Simulation summary

crystal  symmetry  system  functional  remark  result  measured
rhombohedral Pd3Te2Se6  R-3, rhombohedral  -  r2SCAN meta-GGA  -  states at Fermi level with spin-orbit coupling 0.58 per eV per atom  -
trigonal Al6P2AsSb3  P3m1, trigonal  -3% isotropic strain within the (11-20) plane  GGA-PBEsol  -  energy relative to the unstrained cell 17.58 meV/atom; mean in-plane stress, positive in tension -3.578 GPa  -
cubic Ag3Ba4Ge20  Pm-3n, cubic  -  revPBE  -  volume 25.3 Å³/atom  volume = 23.59 Å³/atom (diffraction)
tetragonal BiLaCaBaO6  P4_2/nnm, tetragonal  -  r2SCAN meta-GGA  has imaginary modes; without LO-TO splitting  highest zone-center phonon frequency 640 cm-1  -